Calculated properties

Within r2SCAN+SOC, intermetallic Ca₂AgAuPb₄ (P-4m2) (remark: doubtful: it includes the strain energy of another functional's geometry) is found to have a formation energy referenced to the P4/nmm phases of CaAgPb₂ and CaAuPb₂ of -5.476 meV/atom. Within HSE06 with spin–orbit coupling, CdP₄ (cadmium tetraphosphide) (P2₁/c) is found to have a thermopower S (undoped, best-conducting direction, 600 K) of 694 μV/K, a thermopower S (undoped, best-conducting direction, 900 K) of 517 μV/K, a zero-doping Seebeck coefficient at 600 K in the second most conductive principal direction of -487 μV/K, a zero-doping Seebeck coefficient at 900 K in the second most conductive principal direction of -318 μV/K, a thermoelectric power of the undoped crystal along its least conducting principal axis at 600 K of 285 μV/K and a thermoelectric power of the undoped crystal along its least conducting principal axis at 900 K of 180 μV/K. Within r²SCAN, strontium tantalum fluoride (SrTaF₇) (P2₁/m) is found to have a mean Bader atomic volume of strontium of 16.3 Å3, a mean Bader atomic volume of tantalum of 8.6 Å3 and a mean Bader atomic volume of fluorine of 13.3 Å3. Within r²SCAN, Ba₂MgTeO₆ (Fm-3m) is found to have a highest longitudinal-optic (LO) polar mode frequency of 701 1/cm. Within r²SCAN, intermetallic In₄Sn₅Bi (P4/mmm) is found to have an electronic DOS at the Fermi energy of 0.46 per eV per atom. The (001) surface of cesium gold selenide (CsAuSe₃) (C2/c) (10.6 Å thick film) was studied in HSE, where its theoretical lowest direct band-gap energy E_dir equals 2.532 eV. Within r²SCAN, SrRhAtO₆ (P312) is found to have an energy above the hull (EAH) of 16 meV/atom, a D_calc of 6.17 g/cc and a formation energy per atom including spin-orbit coupling of -1.147 eV/atom. Within r²SCAN, C15 NbCr₂ (Fd-3m) is found to have an average volume per atom of 13.8 Å3/atom. When NbCr2 (Fd-3m) is measured, the volume is 14.13 Å³/atom (diffraction). Within r2SCAN+rVV10, GaGeTe (R-3m) is found to have an rms displacement of Ga along c at 298 K of 0.121 Å, a r.m.s. amplitude of thermal vibration of Ga transverse to the c-axis at T = 298 K of 0.116 Å, an rms displacement of Ge along c at 298 K of 0.116 Å, a r.m.s. amplitude of thermal vibration of Ge transverse to the c-axis at T = 298 K of 0.108 Å, an rms displacement of Te along c at 298 K of 0.127 Å and a r.m.s. amplitude of thermal vibration of Te transverse to the c-axis at T = 298 K of 0.109 Å. Within r²SCAN, intermetallic Ti₆VGa₅ (P2/m) is found to have a 3d orbital population per Ti atom (occupied states) of 2.9, a centre of gravity of the occupied Ti 3d states with respect to the Fermi energy of -1.60 eV, a 3d orbital population per V atom (occupied states) of 3.9, a centre of gravity of the occupied V 3d states with respect to the Fermi energy of -1.52 eV, a 4s orbital population per Ga atom (occupied states) of 1.1 and a centre of gravity of the occupied Ga 4s states with respect to the Fermi energy of -6.94 eV. The (107) surface of Fe2Ir3 (I4/mmm) was studied in r²SCAN, where its work function φ equals 5.09 eV. Within SevenNet-l3i5 (machine-learned potential), TiNbNi (Fmmm) is found to have a frequency of the lowest Γ-point optical mode (negative values denote imaginary frequencies) of 94.79 1/cm.